Simulation summary

Compound, Symmetry, System, Method, Remark, Result, experimental value
silver palladium fluoride AgPdF6, P-1, -, r²SCAN, -, C45 -2.3 GPa; C46 6.6 GPa; C56 7.8 GPa, -
CaCu2GeS4, I-42m, -, MACE-MPA-0 (machine-learned potential), -, bulk modulus 56 GPa, -
lanthanum rhodium selenide La5Rh3Se2, Cmmm, -, r²SCAN, -, E_f -1.3 eV per atom, -
Ba-Ca-Pd compound Ba3CaPd, Pm-3m, -, r²SCAN, -, E_f -0.2 eV per atom, -
antiperovskite Ca3SnO, Pm-3m, -, r²SCAN, -, lattice parameter a 4.817 angstrom; theoretical density 3.788 g/cm^3; average nearest-neighbour interatomic distance 2.608 angstrom, "a = 4.827 Å (single crystal, 295 K, single-crystal X-ray diffraction)"
BaSrSnO4, Cmcm, -, r2SCAN shifted to the HSE06 gap, -, RI (long-wavelength limit) 1.90; high-frequency dielectric constant 3.62; RI at 589 nm 1.94; static electronic birefringence 0.036; birefringence Δn at 589 nm 0.039; V-number 38, -
magnesium aluminum oxide MgAl10O16, R3m, -, r2SCAN+rVV10, -, net magnetic moment μ 0.0 μ_B/atom, -
rubidium thallium neptunium sulfide Rb3TlNp3S8, R-3m, -, r2SCAN+rVV10, -, Np–S nearest-neighbor distance 2.69 angstrom; Tl–S nearest-neighbor distance 3.01 angstrom; Rb–S nearest-neighbor distance 3.28 angstrom, -
Y-Fe-Al compound Y3Fe6Al2, Im-3m, -, r²SCAN, -, mean atoms-in-molecules (AIM) basin volume for Y 16.7 Å3; mean atoms-in-molecules (AIM) basin volume for Fe 17.2 Å3; mean atoms-in-molecules (AIM) basin volume for Al 15.4 Å3, -
yttrium molybdenum carbide YMoC2, Pnma, -, r²SCAN, -, ρλ along the worst axis 28.0 ×10⁻¹⁶ Ω m², -
lithium tin antimonide Li4SnSb2, R-3m, -, r²SCAN, -, Li–Sb nearest-neighbor distance 2.84 angstrom; Li–Sn nearest-neighbor distance 3.03 angstrom, -
potassium strontium oxide K2SrO2, P-3m1, -, mBEEF, doubtful: it relaxed to a cell whose proportions differ from the given one's by over 8%, average volume per atom 21 A^3/atom, -
La3Rh2B2P3, I4/mmm, -, r²SCAN, -, C11 191 GPa; C12 106 GPa; C13 52.8 GPa; C33 182 GPa; C44 23.9 GPa; C66 114 GPa, -
Ba-Ir-In compound BaIr2In9, P6/mmm, -, r²SCAN, -, orbital-resolved DOS at EF for Ba 5d (eV⁻¹ per Ba atom) 0.23; orbital-resolved DOS at EF for Ir 5d (eV⁻¹ per Ir atom) 0.15; orbital-resolved DOS at EF for In 5s (eV⁻¹ per In atom) 0.021; orbital-resolved DOS at EF for In 5p (eV⁻¹ per In atom) 0.12, -
nickel platinum oxide Ni3Pt2O7, P-1, -, r²SCAN, -, maximum local magnetic moment 1.60 μ_B; magnetization 0.00 T; energy of the lowest non-ferromagnetic order relative to the ferromagnetic state -56 meV per magnetic atom, -
tantalum iridium arsenide Ta4Ir5As5, I-4, (211) facet, PBEsol, may be polar, surface energy per unit area 2.0 J/m2, -
wurtzite ZnSe, -, 300 K, r²SCAN, -, 50% thermal conductivity accumulation frequency 48 cm^-1; 90% thermal conductivity accumulation frequency 103 cm^-1, -
Cs2Sn2Br5I, Amm2, -, LDA, -, average volume per atom 38 A^3/atom, -
β-BeCl2, -, -, r²SCAN, -, C11 22.1 GPa; C12 -3.5 GPa; C13 8.7 GPa; C33 24.8 GPa; C44 10.6 GPa; C66 7.8 GPa, -
Ba3BeO4, R-3c, (0001) surface, r2SCAN+rVV10, about 1.1 eV less on a face of like energy, VBM depth below vacuum (semi-local functional) 3.56 eV; surface electron affinity (semilocal DFT) 0.32 eV, -
WSe2(0001) [P63/mmc] grown on CsO(010) [Immm], -, -, r2SCAN+rVV10, -, work of separation 0.364 J/m2; shortest film–substrate distance 3.27 angstrom; interfacial dipole 1.52 eV, -
yttrium palladium tin germanide Y2Pd4SnGe3, P-4m2, -, r²SCAN, "metallic, and in good metals electrons carry most of the heat", B/G 3.78; longitudinal speed of sound 4.41 km/s; sound velocity vT (shear mode) 1.95 km/s; average elastic wave velocity vm 2.20 km/s; T_Debye 245 K; minimum phonon thermal conductivity 0.65 W/(m·K), -
Pb3SbBr3, P21/m, -, r2SCAN+rVV10, -, Pb–Br nearest-neighbor distance 3.00 angstrom; Pb–Sb nearest-neighbor distance 3.10 angstrom, -
NaAlF4(010) [Cmcm] grown on InTaO4(110) [P2/c], -, -, r2SCAN+rVV10, -, work of separation 1.17 J/m2; shortest film–substrate distance 2.26 angstrom; interfacial dipole -1.11 eV, -